zircon-type lutetium(III) phosphate [I4$_1$/amd] | HSE06 hybrid DFT | K$_{HSE06}$ 153 GPa | G$_{HSE06}$ 73 GPa | HSE06 Young's modulus 188 GPa [experimental value: bulk modulus 169.3 GPa (Hill average of elastic constants measured by Brillouin scattering), shear modulus 73.3 GPa (Hill average of elastic constants measured by Brillouin scattering), Young's modulus 192.1 GPa (Hill average of elastic constants measured by Brillouin scattering)]
NaOH (caustic soda) [Cmcm] | HSE06 hybrid DFT | K$_{HSE06}$ 39 GPa | G$_{HSE06}$ 25 GPa | HSE06 Young's modulus 61 GPa